DFT results

AlCoCu2 (P4mm) | GGA-PBEsol (remark: without LO-TO splitting) | highest phonon wavenumber at q = 0 (without LO–TO splitting) 339 1/cm
L12 ScAl3 (Pm-3m), at 10 GPa | GGA-PBEsol (remark: without LO-TO splitting) | highest phonon wavenumber at q = 0 (without LO–TO splitting) 388 1/cm
rock-salt SrTe (Fm-3m) | GGA-PBEsol (remark: without LO-TO splitting) | highest phonon wavenumber at q = 0 (without LO–TO splitting) 119 1/cm
LiRuIn2 (Fm-3m) | GGA-PBEsol (remark: without LO-TO splitting) | highest phonon wavenumber at q = 0 (without LO–TO splitting) 347 1/cm
ZnTe (F-43m), at 1.5 GPa | GGA-PBEsol (remark: without LO-TO splitting) | highest phonon wavenumber at q = 0 (without LO–TO splitting) 191 1/cm [experiment: ZnTe (zinc blende, F-43m) at ambient pressure: highest zone-centre phonon 177 cm⁻¹ (single crystal, 300 K, off-resonance Raman)]
zinc-blende GaAs (F-43m), at 1.5 GPa | GGA-PBEsol (remark: without LO-TO splitting) | highest phonon wavenumber at q = 0 (without LO–TO splitting) 270 1/cm [experiment: GaAs (F-43m) at ambient pressure: highest zone-centre phonon 269 cm⁻¹ (far-infrared ellipsometry)]
HgTe (F-43m) | GGA-PBEsol (remark: without LO-TO splitting) | highest phonon wavenumber at q = 0 (without LO–TO splitting) 111 1/cm [experiment: HgTe (zinc blende, F-43m): highest zone-centre phonon 116 cm⁻¹ (film, 1.5 K, resonant Raman scattering)]
TaRuN (P4/nmm) | GGA-PBEsol (remark: without LO-TO splitting) | highest phonon wavenumber at q = 0 (without LO–TO splitting) 583 1/cm